Calculated properties

NiRe₂O₈ (No. 164) ((0001) plane strained biaxially by +3%) was studied in DFT-PBEsol, where its maximum local spin moment equals 1.629 Bohr magnetons.
In the lab, unstrained Fe3O4 (Fd-3m) shows an ordered moment of 3.82 μB (single crystal, for Fe, 298 K, A (tetrahedral) site, 1.2% Ti, room temperature uncertain). magnetite (Fe₃O₄) (No. 227) (sheared by +3% between the [110] and [001] axes) was studied in DFT (r2SCAN), where its maximum local spin moment equals 3.822 Bohr magnetons.
Within DFT (r2SCAN), K3NiO2 (P41212) is found to have a maximum local spin moment of 0.844 Bohr magnetons.
PbMnWO₆ (No. 149) was studied in LAK, where its maximum local spin moment equals 2.898 Bohr magnetons.
Within DFT (r2SCAN), Ca₂RuPtO₆ (No. 12) is found to have a maximum local spin moment of 1.509 Bohr magnetons.
Within N12, MnHfF₆ (No. 225) (uudd state) is found to have a maximum local spin moment of 4.568 Bohr magnetons and an energy relative to the ferromagnetically initialized state of -0.822 meV per Mn atom.
Within r2SCAN+rVV10, BaSrLaRuO₆ (No. 146) (remark: not the ground state) is found to have a maximum local spin moment of 1.807 Bohr magnetons.
In experiments on CrPO4 (β, CrVO4 type, Cmcm) at ambient pressure, the ordered moment is 2.5 μB (for Cr, neutron diffraction). CrPO₄ (No. 63) (at 15 gigapascals) was studied in r2SCAN0, where its maximum local spin moment equals 2.880 Bohr magnetons.
SrFeBi₂O₆ (No. 146) (+3% [0001] uniaxial strain) was studied in B1WC, where its maximum local spin moment equals 4.084 Bohr magnetons.
In2CrAlO6 (R3) was studied in hybrid DFT (HSE06), where its maximum local spin moment equals 2.597 Bohr magnetons.
Within SOGGA, MgTl₂MnF₆ (No. 225) is found to have a maximum local spin moment of 4.554 Bohr magnetons.
Experiment gives unstrained Rb2MnF5 (P4/mmm) an ordered moment of 3.3 μB (for Mn, neutron powder diffraction). Within rSCAN, Rb₂MnF₅ (No. 123) (at the lattice parameters of Cs₂MnF₅) is found to have a maximum local spin moment of 3.731 Bohr magnetons.
CuS2C2O6F6 (P-1) (-1.5% uniaxial strain along [010]) was studied in r2SCAN+D3(BJ), where its maximum local spin moment equals 0.743 Bohr magnetons, its strain-induced change in total energy equals 0.629 meV atom⁻¹ and its axial stress under uniaxial loading (tensile positive) equals -0.540 GPa.
Within r2SCAN+rVV10, Na2IrF6 (P-31m) is found to have a maximum local spin moment of 0.604 Bohr magnetons.
Within MGGAC, orthorhombic CuGeO₃ (+1% (001) biaxial strain, out-of-plane dimension fixed) (remark: not the ground state) is found to have a maximum local spin moment of 0.736 Bohr magnetons.
Within sX-LDA, PtSn2V2S10 (P-3m1) is found to have a maximum local spin moment of 1.664 Bohr magnetons.
Within DFT-PBEsol, CuZrF₆ (100) (No. 12) (d_slab = 8.6 Å) is found to have a maximum local spin moment of 0.721 Bohr magnetons.
CaFeSb₂O₆ (No. 146) (at the lattice parameters of CaFeBi₂O₆) was studied in DFT-PBEsol, where its maximum local spin moment equals 3.669 Bohr magnetons.
Ba₂UNiO₆ (No. 225) was studied in PBEsol+U, where its maximum local spin moment equals 1.654 Bohr magnetons.
NiTeO₄ (110) (No. 74) (d_slab = 6.4 Å) was studied in DFT-PBEsol (remark: not the ground state), where its maximum local spin moment equals 0.686 Bohr magnetons.
Within DFT (r2SCAN), FrFeF₆ (No. 148) (at the lattice parameters of FrOsF₆) is found to have a maximum local spin moment of 2.416 Bohr magnetons.
TiVO₄ (No. 31) (at the lattice parameters of VWO₄) was studied in hybrid DFT (HSE06), where its maximum local spin moment equals 0.897 Bohr magnetons.
Within DFT (r2SCAN), EuTiO₃Cl (No. 12) is found to have a maximum local spin moment of 6.011 Bohr magnetons.
Within HISS, CrTa₂CN₂ (No. 139) is found to have a maximum local spin moment of 2.898 Bohr magnetons.
Within PBEsol+U, TbH₂O₂Cl (No. 11) (remark: not the ground state) is found to have a maximum local spin moment of 5.895 Bohr magnetons.
C₈H₂₈F₆N₂O₄V₂ (No. 2) was studied in HSE06+D3(BJ), where its maximum local spin moment equals 1.049 Bohr magnetons.
Within DFT (r2SCAN), FeZnZr2O6 (R3) is found to have a maximum local spin moment of 3.665 Bohr magnetons.
Within PBEsol+SOC, Ce2S2Te (P-3m1) is found to have a maximum local spin moment of 0.861 Bohr magnetons and a maximum absolute site-resolved orbital moment m_orb of 0.926 Bohr magnetons.
CsInVCl₆ (No. 149) (parallel spins) was studied in DFT (LDA), where its maximum local spin moment equals 2.564 Bohr magnetons.
When FeGaO3 (Pna21) is measured, the ordered moment is 4.5 μB (for Fe, Fe2 site). Within hybrid DFT (HSE06), FeGaO3 (P63/mmc) (spins up-up-down-down) is found to have a maximum local spin moment of 4.257 Bohr magnetons and an energy relative to the FM-initialized state of -0.166 meV per Fe atom.
Within AM05, VTlF₃ (No. 221) is found to have a maximum local spin moment of 2.165 Bohr magnetons.
Na₃NpO₄ (No. 69) was studied in sX-LDA, where its maximum local spin moment equals 2.701 Bohr magnetons.